Calculated properties

[r²SCAN+U] elpasolite CeKCs2F6: electron effective mass m_n* (density of states) = 1.8 m_e, electron effective density of states (Nc) at 300 K = 6e+19 per cm³, energy offset of the next same-spin conduction band = 0.05 eV, absolute energy difference between the majority- and minority-spin conduction band edges = 0.02 eV, density-of-states mass m_d* for holes = 30 m_e, valence band effective density of states N_v at 300 K = 4.2e+21 per cm³
[r²SCAN + spin-orbit coupling] C6H6CuN5 [Pmmn, #59], valence-band holes: thermopower at 600 K for a doping level of 1e+18 cm⁻³ = 778 uV/K, thermopower at 600 K for a doping level of 1e+19 cm⁻³ = 580 uV/K, thermopower at 600 K for a doping level of 1e+20 cm⁻³ = 381 uV/K, thermopower at 600 K for a doping level of 1e+21 cm⁻³ = 179 uV/K
[r2SCAN] In8IrSr2 [P4/mmm, #123], (101) slab, top layer half a layer of In, then In and Sr: vacuum work function = 3.14 eV
[r²SCAN+U] CuMn2Ti3(PO4)6 [P1]: Pugh's ductility index (B/G) = 2.82, v_l = 7.49 km/s, transverse elastic wave velocity v_t = 3.68 km/s, average sound velocity = 4.13 km/s, Debye temperature T_D = 532 K, κ_ph,min = 1.5 W m-1 K-1
[r2SCAN] Zr2PdC [Cmcm]: unscreened intraband plasma energy = 2.85 eV, smallest principal Drude plasma energy ħω_p = 2.10 eV, energy of the lowest plasmon mode = 14.42 eV, solar absorptance α_s (opaque) = 47 %, luminous transmittance of a 10 nm thick film = 29 %, hyperbolic bandwidth = 0.00 eV
[r2SCAN] TaNiGe [P4/nmm]: unscreened plasma frequency = 2.84 eV, √⟨v_F²⟩ = 3.12 ×10⁵ m/s, ρ_0 × λ = 22.2 ×10⁻¹⁶ Ω m², ω_p,min = 2.72 eV, Drude plasma energy (maximum over directions) = 3.08 eV, ρλ along the most favorable axis = 21.1 ×10⁻¹⁶ Ω m²
[B1WC] Zn2Mg2S3Se [R3m, #160]: calculated E_gap = 2.84 eV
[r2SCAN] WGa4 [Im-3m], neutral W vacancy, 40-atom cell, W-rich: defect formation energy = 4.51 eV
[r²SCAN+D3(BJ)] VHf3S8 [R-3m, #166] (remark: doubtful: it includes the strain energy of another functional's geometry): E_form = -1.64 eV per atom
[r²SCAN+U] Fe2GaO5B [Pbam, #55]: K_0 = 177 GPa
[BEEF-vdW] ordered Ga0.25Al0.75N [R3m, #160], +2% equibiaxial strain in (0001): calculated smallest valence-to-conduction band gap at the same k-point = 2.898 eV [observed: Ga0.25Al0.75N (alloy, wurtzite, P63mc): band gap = 5.25 eV (film, 300 K, deep-UV photoluminescence)]
[r²SCAN+rVV10] Na3HoEr2Te6 [C2/m]: CBM effective mass = 0.45 m_e
[r2SCAN] Ga3Os [P4_2/mnm, #136] (remark: without LO-TO splitting): highest-frequency Γ mode without LO–TO splitting = 308 cm^-1
[r2SCAN] HfO2 [Pca2_1, #29]: magnetization M = 0.00 Bohr magnetons per atom
[PBEsol] Ba2Mg3In [R-3m]: lowest optical-branch frequency at the BZ center (negative for an imaginary mode) = 78.59 cm^-1
[r2SCAN] α-GaPO4 [P3_121, #152]: highest polar LO phonon frequency = 1193 cm^-1
[r²SCAN+U] CH3CeO7S [P4_3, #78]: energy above the convex hull = 42 meV per atom, D_calc = 3.46 g cm⁻³
[r2SCAN] Li4CoH6 [P4/mnc]: magnetization M = 0.00 Bohr magnetons per atom
[r2SCAN] MnPt2CoFe6 [P4mm, #99] (remark: doubtful: it includes the strain energy of another functional's geometry): E_form = -0.08 eV per atom
[HSE06] GaInAsSb [P1, #1], neutral missing arsenic atom (next to 3 Ga and 1 In), 32-atom supercell, elemental reference states (remark: doubtful: it includes the strain energy of another functional's geometry): defect formation energy = 3.16 eV
[r²SCAN+rVV10 with HSE06 band edges] potassium nickel trifluoride (100) [Pm-3m]/barium stannate (100) [Pm-3m]: E_v(KNiF3) - E_v(BaSnO3) = -1.44 eV, E_c(KNiF3) - E_c(BaSnO3) = 2.22 eV
[r2SCAN] Au3Cu6Pt3Y [Imm2, #44], (101) slab: surface energy = 1.42 J/m^2
[r2SCAN] Y10RhCd3 [P63/mmc]: stiffness coefficient c11 = 80.2 GPa, stiffness coefficient c12 = 41.6 GPa, stiffness coefficient c13 = 34.6 GPa, stiffness coefficient c33 = 100 GPa, stiffness coefficient c44 = 30.8 GPa
[r²SCAN shifted to the HSE06 gap] Mg3O2H2F4 [Pnnm, #58]: long-wavelength index of refraction = 1.44, high-frequency dielectric constant = 2.07, real part of the complex refractive index at 589 nm = 1.44, birefringence Δn at long wavelengths = 0.013, optical birefringence at 589 nm = 0.012, Abbe number V_d = 100
[r2SCAN] Ba5Ru2O10 [P63/mmc]: shear modulus = 37 GPa, elastic modulus = 97 GPa
[r2SCAN] Li6NBr3 [P21/c]: stiffness coefficient c46 = 1.2 GPa
[G0W0@HSE06] InAlN2 [Pna21]: difference between the lowest direct and fundamental band gaps (E_dir − E_g) from G₀W₀ on top of HSE06 = 0.00 eV
[r2SCAN] Nb2MgSe4 [C2/m, #12]: bulk modulus B = 73.8 GPa
[r2SCAN] AlCo4La [Cmmm, #65]: magnetization M = 0.00 Bohr magnetons per atom
[r2SCAN] BaSn [Cmcm]: electric field gradient (EFG) V_zz at barium nuclei = 2.70 ×10²¹ V/m², EFG asymmetry parameter η at the Ba site = 0.90, magnitude of C_Q(Ba) = 15.4 MHz, highest Ba NQR frequency = 8.69 MHz, electric field gradient (EFG) V_zz at tin nuclei = -19.7 ×10²¹ V/m², EFG asymmetry parameter η at the Sn site = 0.66
[r²SCAN+rVV10] Tl2PuBr6 [P-31m]: electron effective mass m_n* (density of states) = 12 m_e, electron effective density of states (Nc) at 300 K = 9.9e+20 per cm³, energy offset of the next same-spin conduction band = 0.20 eV, effective hole mass = 0.83 m_e, density-of-states mass m_d* for holes = 0.88 m_e, valence band effective density of states N_v at 300 K = 2.1e+19 per cm³
[r2SCAN] Sc2Co5B4 [Fmmm], (010) surface (remark: on (010), next to Co and Sc): H2 dissociated-state energy with the fragments next to each other (r2SCAN meta-GGA) = -2.60 eV